{"compound": "Co2RuTa", "space_group": "P4/mmm", "method": "DFT-PBEsol", "elastic constant C13 [GPa]": 205.7, "elastic constant C33 [GPa]": 409.1, "elastic constant C44 [GPa]": 188.9, "Poisson's ratio (Hill average)": 0.288, "longitudinal speed of sound in a polycrystal [km/s]": 5.947, "transverse speed of sound in a polycrystal [km/s]": 3.244}
{"compound": "wurtzite BP", "space_group": "P63mc", "method": "DFT-PBEsol", "elastic constant C13 [GPa]": 28.19, "elastic constant C33 [GPa]": 464.6, "elastic constant C44 [GPa]": 133.7, "Poisson's ratio (Hill average)": 0.135, "Vickers hardness (empirical estimate) [GPa]": 24.72, "longitudinal speed of sound in a polycrystal [km/s]": 11.37, "experimental value": "BP (F-43m): Poisson's ratio 0.19; BP (sphalerite (L.T.), F-43m): microindentation hardness 37 GPa"}
{"compound": "AuCuSn2", "space_group": "P-3m1", "method": "DFT-r2SCAN", "elastic constant C13 [GPa]": 59.81, "elastic constant C33 [GPa]": 168.4, "elastic constant C44 [GPa]": 41.94, "Drude plasma energy (mean over directions) [eV]": 7.896, "Drude plasma energy (in the basal plane) [eV]": 8.285, "Drude plasma energy (along c) [eV]": 7.054}
{"compound": "D022 Al3Ta", "space_group": "I4/mmm", "method": "DFT-PBEsol", "elastic constant C13 [GPa]": 59.41, "elastic constant C33 [GPa]": 290.6, "elastic constant C44 [GPa]": 109.9, "Poisson's ratio (Hill average)": 0.188, "longitudinal speed of sound in a polycrystal [km/s]": 6.398, "transverse speed of sound in a polycrystal [km/s]": 3.965}
{"compound": "gamma-MoC", "space_group": "P-6m2", "method": "DFT-PBEsol", "elastic constant C13 [GPa]": 178.3, "elastic constant C33 [GPa]": 901.5, "elastic constant C44 [GPa]": 276.0, "Poisson's ratio (Hill average)": 0.218, "longitudinal speed of sound in a polycrystal [km/s]": 9.032, "transverse speed of sound in a polycrystal [km/s]": 5.424, "experimental value": "MoC (hexagonal): Poisson's ratio 0.204"}
{"compound": "tetragonal Pt2Si", "method": "DFT-PBEsol", "elastic constant C13 [GPa]": 193.8, "elastic constant C33 [GPa]": 258.9, "elastic constant C44 [GPa]": 64.99, "Poisson's ratio (Hill average)": 0.365, "longitudinal speed of sound in a polycrystal [km/s]": 4.616, "transverse speed of sound in a polycrystal [km/s]": 2.131}
{"compound": "Al3PAs2", "space_group": "P3m1", "method": "DFT-PBEsol", "elastic constant C13 [GPa]": 41.03, "elastic constant C33 [GPa]": 148.6, "elastic constant C44 [GPa]": 36.34, "Poisson's ratio (Hill average)": 0.272, "Vickers hardness (empirical estimate) [GPa]": 6.231, "longitudinal speed of sound in a polycrystal [km/s]": 6.346}
{"compound": "ordered AlAs0.5Sb0.5", "space_group": "P-4m2", "method": "revPBE", "elastic constant C13 [GPa]": 38.82, "elastic constant C33 [GPa]": 85.77, "elastic constant C44 [GPa]": 41.67, "Poisson's ratio (Hill average)": 0.246, "Vickers hardness (empirical estimate) [GPa]": 5.022, "longitudinal speed of sound in a polycrystal [km/s]": 5.085}
{"compound": "Sn2CuAg", "space_group": "P-3m1", "method": "revPBE", "elastic constant C13 [GPa]": 41.62, "elastic constant C33 [GPa]": 92.87, "elastic constant C44 [GPa]": 31.50, "Poisson's ratio (Hill average)": 0.337, "longitudinal speed of sound in a polycrystal [km/s]": 3.401, "transverse speed of sound in a polycrystal [km/s]": 1.686}
{"compound": "AgAl", "space_group": "P63/mmc", "method": "DFT-r2SCAN", "elastic constant C13 [GPa]": 64.63, "elastic constant C33 [GPa]": 198.3, "elastic constant C44 [GPa]": 34.44, "Drude plasma energy (mean over directions) [eV]": 7.098, "Drude plasma energy (in the basal plane) [eV]": 7.255, "Drude plasma energy (along c) [eV]": 6.774}
{"compound": "AlCo2Nb", "space_group": "P4/mmm", "method": "DFT-PBEsol", "elastic constant C13 [GPa]": 158.3, "elastic constant C33 [GPa]": 318.5, "elastic constant C44 [GPa]": 122.5, "Drude plasma energy (mean over directions) [eV]": 5.285, "Drude plasma energy (in the basal plane) [eV]": 5.245, "Drude plasma energy (along c) [eV]": 5.367}
{"compound": "TaTiCN", "space_group": "P3m1", "method": "DFT-PBEsol", "elastic constant C13 [GPa]": 149.9, "elastic constant C33 [GPa]": 612.0, "elastic constant C44 [GPa]": 109.5, "Drude plasma energy (mean over directions) [eV]": 4.065, "Drude plasma energy (in the basal plane) [eV]": 3.392, "Drude plasma energy (along c) [eV]": 5.154}
{"compound": "Ag2CuAl", "space_group": "P3m1", "method": "DFT-PBEsol", "elastic constant C13 [GPa]": 85.88, "elastic constant C33 [GPa]": 209.3, "elastic constant C44 [GPa]": 37.67, "Drude plasma energy (mean over directions) [eV]": 7.157, "Drude plasma energy (in the basal plane) [eV]": 7.252, "Drude plasma energy (along c) [eV]": 6.964}
{"compound": "Mo2CSi", "space_group": "P-6m2", "method": "DFT-PBEsol", "elastic constant C13 [GPa]": 187.8, "elastic constant C33 [GPa]": 538.7, "elastic constant C44 [GPa]": 211.8, "Drude plasma energy (mean over directions) [eV]": 4.002, "Drude plasma energy (in the basal plane) [eV]": 3.619, "Drude plasma energy (along c) [eV]": 4.674}
{"compound": "AgCuPt2", "space_group": "P4/mmm", "method": "DFT-PBEsol", "elastic constant C13 [GPa]": 176.7, "elastic constant C33 [GPa]": 232.6, "elastic constant C44 [GPa]": 69.34, "Poisson's ratio (Hill average)": 0.381, "longitudinal speed of sound in a polycrystal [km/s]": 4.155, "transverse speed of sound in a polycrystal [km/s]": 1.823}
{"compound": "GaYN2", "space_group": "P-4m2", "method": "DFT-PBEsol", "elastic constant C13 [GPa]": 119.0, "elastic constant C33 [GPa]": 171.3, "elastic constant C44 [GPa]": 26.54, "Poisson's ratio (Hill average)": 0.390, "longitudinal speed of sound in a polycrystal [km/s]": 5.796, "transverse speed of sound in a polycrystal [km/s]": 2.466}
{"compound": "hcp Ru", "space_group": "P63/mmc", "system": "at 9 GPa", "method": "DFT-PBEsol", "elastic constant C13 [GPa]": 223.8, "elastic constant C33 [GPa]": 776.7, "elastic constant C44 [GPa]": 222.7, "Poisson's ratio (Hill average)": 0.254, "longitudinal speed of sound in a polycrystal [km/s]": 7.381, "transverse speed of sound in a polycrystal [km/s]": 4.241, "experimental value": "Ru (P63/mmc) at ambient pressure: C44 181 GPa, longitudinal speed of sound 6530 m/s, or 6.53 km/s, transverse speed of sound 3668 m/s, or 3.668 km/s (polycrystal, 293 K); Ru (hcp, P63/mmc) at ambient pressure: C33 624.2 GPa (single crystal, 298 K), Poisson's ratio 0.25; Ru (hexagonal, P63/mmc) at ambient pressure: C13 168 GPa (single crystal, 298 K)"}
{"compound": "SnHfC2", "space_group": "P-4m2", "method": "DFT-PBEsol", "elastic constant C13 [GPa]": 114.0, "elastic constant C33 [GPa]": 203.8, "elastic constant C44 [GPa]": 51.28, "Poisson's ratio (Hill average)": 0.348, "longitudinal speed of sound in a polycrystal [km/s]": 4.992, "transverse speed of sound in a polycrystal [km/s]": 2.407}
{"compound": "Al2RhNi", "space_group": "P4/mmm", "method": "DFT-PBE", "elastic constant C13 [GPa]": 149.0, "elastic constant C33 [GPa]": 227.5, "elastic constant C44 [GPa]": 112.2, "Poisson's ratio (Hill average)": 0.308, "longitudinal speed of sound in a polycrystal [km/s]": 6.330, "transverse speed of sound in a polycrystal [km/s]": 3.334}
{"compound": "WTiC", "space_group": "P3m1", "method": "DFT-r2SCAN", "elastic constant C13 [GPa]": 131.3, "elastic constant C33 [GPa]": 500.3, "elastic constant C44 [GPa]": 116.1, "Drude plasma energy (mean over directions) [eV]": 1.562, "Drude plasma energy (in the basal plane) [eV]": 1.498, "Drude plasma energy (along c) [eV]": 1.681}
{"compound": "AlB2-type VB2", "method": "DFT-PBEsol", "elastic constant C13 [GPa]": 134.4, "elastic constant C33 [GPa]": 511.5, "elastic constant C44 [GPa]": 242.3, "Poisson's ratio (Hill average)": 0.168, "longitudinal speed of sound in a polycrystal [km/s]": 11.05, "transverse speed of sound in a polycrystal [km/s]": 6.979}
{"compound": "ordered Cd0.5Mg0.5S", "space_group": "P3m1", "method": "DFT-PBEsol", "elastic constant C13 [GPa]": 44.74, "elastic constant C33 [GPa]": 89.25, "elastic constant C44 [GPa]": 15.20, "Poisson's ratio (Hill average)": 0.371, "longitudinal speed of sound in a polycrystal [km/s]": 4.838, "transverse speed of sound in a polycrystal [km/s]": 2.192}
{"compound": "AlRhRuTa", "space_group": "P4mm", "method": "DFT-PBEsol", "elastic constant C13 [GPa]": 199.4, "elastic constant C33 [GPa]": 311.0, "elastic constant C44 [GPa]": 113.0, "Poisson's ratio (Hill average)": 0.322, "longitudinal speed of sound in a polycrystal [km/s]": 5.523, "transverse speed of sound in a polycrystal [km/s]": 2.830}
{"compound": "L10 PtZn", "space_group": "P4/mmm", "method": "DFT-PBEsol", "elastic constant C13 [GPa]": 173.9, "elastic constant C33 [GPa]": 241.8, "elastic constant C44 [GPa]": 90.44, "Drude plasma energy (mean over directions) [eV]": 7.520, "Drude plasma energy (in the basal plane) [eV]": 6.754, "Drude plasma energy (along c) [eV]": 8.854}
{"compound": "Co2RhTa", "space_group": "P4/mmm", "method": "DFT-r2SCAN", "elastic constant C13 [GPa]": 192.3, "elastic constant C33 [GPa]": 407.9, "elastic constant C44 [GPa]": 193.4, "Drude plasma energy (mean over directions) [eV]": 4.631, "Drude plasma energy (in the basal plane) [eV]": 4.579, "Drude plasma energy (along c) [eV]": 4.734}
{"compound": "GaSrGeH", "space_group": "P3m1", "method": "DFT-PBEsol", "elastic constant C13 [GPa]": 22.71, "elastic constant C33 [GPa]": 65.37, "elastic constant C44 [GPa]": 42.46, "Poisson's ratio (Hill average)": 0.179, "longitudinal speed of sound in a polycrystal [km/s]": 4.595, "transverse speed of sound in a polycrystal [km/s]": 2.873}
{"compound": "ordered ZnS0.5Te0.5", "space_group": "R3m", "system": "-1.5% [0001] uniaxial strain", "method": "DFT-PBEsol", "elastic constant C13 [GPa]": 39.39, "elastic constant C33 [GPa]": 116.4, "elastic constant C44 [GPa]": 23.87, "energy relative to the unstrained cell [meV/atom]": 1.867, "uniaxial stress, positive in tension [GPa]": -1.445, "Poisson's ratio (Hill average)": 0.309}
{"compound": "ordered Sc0.5In0.5N", "space_group": "P-4m2", "method": "DFT-PBEsol", "elastic constant C13 [GPa]": 122.9, "elastic constant C33 [GPa]": 166.0, "elastic constant C44 [GPa]": 60.88, "Poisson's ratio (Hill average)": 0.359, "longitudinal speed of sound in a polycrystal [km/s]": 6.156, "transverse speed of sound in a polycrystal [km/s]": 2.888}